DFT results

| formula | symmetry | system | functional | compression modulus [GPa] | experiment |
|---|---|---|---|---|---|
| Sc3Au2Zn | P-3m1 | - | r2SCAN | 103 | - |
| tetragonal ordered Zr₄Al₀.₅In₀.₅ | P4/m | - | MACE-MPA-0 (machine-learned potential) | 95 | - |
| LiYbAg2P2 | P-3m1 | - | r2SCAN | 76 | - |
| tetragonal technetium aluminum germanide TcAlGe | P4/nmm | - | r2SCAN | 188 | - |
| orthorhombic Ge2 In1 Te3 | Immm | - | r2SCAN+rVV10 | 50 | - |
| orthorhombic Ba-Sn compound BaSn₅ | Immm | - | r2SCAN | 42 | - |
| orthorhombic Mo-Pd-Pt compound MoPdPt | Cmmm | 1 + 1 superlattice | PBEsol | 259 | - |
| rhombohedral gallium bismuth arsenide Ga₄Bi₃As | R3m | - | r2SCAN+rVV10 | 50 | - |
| tetragonal La-Ni-Ag-Ga compound LaNiAgGa₂ | P4/nmm | - | r2SCAN | 94 | - |
| L12 scandium trialuminide | - | - | PET-OMAD-S (machine-learned potential) | 83 | bulk modulus 91.5 GPa (L12 ordered cubic, 298 K) |
| rhombohedral sodium calcium tantalum oxide Na₂Ca₃Ta₂O₉ | R32 | - | r2SCAN | 71 | - |
| tetragonal B2 In1 N2 P1 | I4̄m2 | - | PET-OMAD-S (machine-learned potential) | 179 | - |
| SrRh6Sn3Si | P-6m2 | - | r2SCAN | 157 | - |
| tetragonal Ti-Ta-W compound TiTa₂W₃ | P4/mmm | - | HSE06 | 241 | - |
| tetragonal Al4 Bi1 P3 | I4̄2m | on the lattice of Ga4P3Bi | GFN1-xTB (tight binding) | 47 | - |
| cubic Mn₃Si (trimanganese silicide) | Pm3̄n | - | PET-OMat-S (machine-learned potential) | 199 | - |
| Co2ZnGe | Fm-3m | - | r2SCAN | 187 | - |
| Mn2FeB2 | P4/mbm | - | r2SCAN | 220 | - |
| tetragonal Ta-Mo-Pt compound Ta₅Mo₄Pt | P4/mmm | - | PBEsol | 248 | - |
| C10H12N2O4Zn | P2/c | - | r2SCAN+rVV10 | 21 | - |
| cubic Ba2 O6 Sb1 Sn1 | Fm3̄m | - | r2SCAN+rVV10 | 152 | - |
| cubic nickel gallium boride Ni₂₁Ga₂B₆ | Fm3̄m | - | r2SCAN | 241 | - |
| tetragonal Co4 O12 Si3 | I4̄2d | - | r2SCAN | 220 | - |
| monoclinic O4 Sb1 Y1 | P2/c | - | r2SCAN | 121 | - |